Computed values

wurtzite-stannite Cu2CdGeS4 by r2SCAN -> volume 19.8 Å³ per atom; vs experimental value: volume 19.85 Å³/atom (diffraction)
Sc2CCl2 (R-3m) by HSEsol+SOC -> calculated band gap 1.60 eV
CrB-type LaGa (Cmcm) by r2SCAN -> highest magnetic moment on any atom 0.03 μ_B, μ_0M_s 0.02 T, magnitude of the spin polarization at the Fermi level 42 %
Nb2W3Mo2 (R-3m), neutral W-on-Nb antisite, 28-atom cell by r2SCAN+SOC -> density of electronic states g(E) within roughly 0.4 eV on either side of the Fermi level 0.422 states/eV per atom
α-CsCl by rVV10 (remark: without LO-TO splitting) -> ω_max(Γ) 105 cm⁻¹; vs experimental value: CsCl (Pm-3m): highest zone-centre phonon 101 cm⁻¹ (film, far-infrared transmission)
Gd5Au2Te (I4/mcm) by r2SCAN -> K_0 60 GPa
K2NiF4-type Rb2MgF4 by r2SCAN -> static relative permittivity 5.7
NdPdGa (Pnma) by r2SCAN -> volume-normalised absorption cross-section of a small spherical particle in water over 400–700 nm 22 μm²/μm³, volume-normalised absorption cross-section of a small spherical particle in water over 700–1350 nm 5.1 μm²/μm³
SnPt2S4Se2 (P3m1), +0.75% biaxial strain in the (0001) plane by HSE06+D3 -> calculated band gap 1.14 eV
RbLaO2 (R-3m) by r2SCANh -> magnetization M 0.00 μ_B/atom
ZrHfZn (I4mm) by r2SCAN -> calculated band gap 0.00 eV
ordered Hg0.5Cd0.5S (I-42d) by r2SCAN+rVV10 -> volume 25.3 Å³ per atom
CaY2Si2S8 (Cc) by r2SCAN -> EFG tensor eigenvalue V_zz for Ca -2.05 ×10²¹ V/m², EFG asymmetry parameter η at the Ca site 0.33, magnitude of C_Q(Ca) 2.02 MHz, frequency of the uppermost Ca NQR line 0.428 MHz
FeCo3Ga2 (P4/mmm), (001) surface, ending in Co over Fe by r2SCAN -> electron work function 4.14 eV
NiMn2SnO6 (P1) by r2SCAN+U -> CBM effective mass 1.30 m0
PtInGa2 (Cmcm) by r2SCAN -> EFG tensor eigenvalue V_zz for In 20.9 ×10²¹ V/m², EFG asymmetry parameter η at the In site 0.88, magnitude of C_Q(In) 390 MHz, frequency of the uppermost In NQR line 60.7 MHz, EFG tensor eigenvalue V_zz for Ga -1.52 ×10²¹ V/m², EFG asymmetry parameter η at the Ga site 0.16